compound & space group & case & theory & result & expt. \\
\hline
gamma-silicon nitride & Fd-3m & +4.5% uniaxial strain along [111] & r2SCAN meta-GGA & lattice constant a 7.833 Å; density 3.883 g/cm³; mean distance to the nearest neighbour 1.823 Å; shortest distance from N to its first shell of neighbours 1.780 Å; longest distance from N to its first shell of neighbours 1.904 Å; mean transverse strain -0.315 % & unstrained Si3N4 (cubic spinel (gamma), Fd-3m): a = 7.738 Å (powder, quoted from earlier experiment); unstrained Si3N4 (γ, spinel, Fd-3m): density 4.03 g/cm³ \\
F8 Ni1 Y2 & C2/m & - & HSE06 hybrid DFT & lattice constant a 9.430 Å; lattice constant b 7.050 Å; lattice constant c 4.594 Å & - \\
Ca3SiO & Imma & - & HSE06 hybrid DFT & lattice constant a 6.645 Å; lattice constant b 9.400 Å; lattice constant c 6.668 Å; density 2.620 g/cm³; mean distance to the nearest neighbour 2.508 Å; shortest distance from Ca to its first shell of neighbours 2.360 Å & a = 6.668, b = 9.43, c = 6.668 Å (single crystal, 295 K, single-crystal XRD, on the paper's own axes) \\
V3Cu & Cmmm & at 5 GPa & r2SCAN meta-GGA & lattice constant a 3.058 Å; lattice constant b 3.865 Å; lattice constant c 8.418 Å; density 7.222 g/cm³; mean distance to the nearest neighbour 2.464 Å; shortest distance from V to its first shell of neighbours 2.464 Å & - \\
Au1 Ge1 La1 & P-6m2 & In_Ge defect, 1 in 12 & r2SCAN meta-GGA & lattice constant a 4.479 Å; lattice constant c 4.194 Å; mean distance from the doped site to its 3 nearest neighbours 2.684 Å; change in volume per atom 0.599 % & - \\
AlAs (aluminum arsenide) & - & P_Al defect, 1 in 27 & r2SCAN meta-GGA & lattice constant a 5.684 Å; mean distance from the doped site to its 4 nearest neighbours 2.525 Å; change in volume per atom 0.325 % & - \\
Ba2AlTaO6 (barium aluminum tantalate) & P4/mmm & - & r2SCAN meta-GGA & lattice constant a 4.007 Å; lattice constant c 8.016 Å; density 7.465 g/cm³; mean distance to the nearest neighbour 2.134 Å & - \\
B12 H10 O24 Zn1 & P21/c & - & r2SCANh & lattice constant a 11.507 Å; lattice constant b 8.561 Å; lattice constant c 8.648 Å; cell angle β 102.42 degrees & - \\
Ba1 Nd2 O5 Zn1 & I4/mcm & - & PBE+D3 & lattice constant a 6.762 Å; lattice constant c 11.583 Å & a = 6.76, c = 11.546 Å (tetragonal, x-ray powder Rietveld refinement) \\
Al4 O11 S1 Sc4 & P1 & middle pair & HSE06 hybrid DFT & lattice constant a 7.385 Å; lattice constant b 7.315 Å; lattice constant c 7.418 Å; shortest distance between the two S atoms 3.800 Å & - \\
Hf2 Se4 Sn1 Te2 & P3m1 & Bi_Hf defect (next to 6 Se), 1 in 8 & r2SCAN+D3(BJ) & lattice constant a 3.885 Å; lattice constant c 19.07 Å; mean distance from the doped site to its 6 nearest neighbours 2.850 Å; change in volume per atom 0.324 % & - \\
Ge1 V7 & Pm-3 & - & DFT (PBEsol) & lattice constant a 4.706 Å; density 6.837 g/cm³; mean distance to the nearest neighbour 2.379 Å & - \\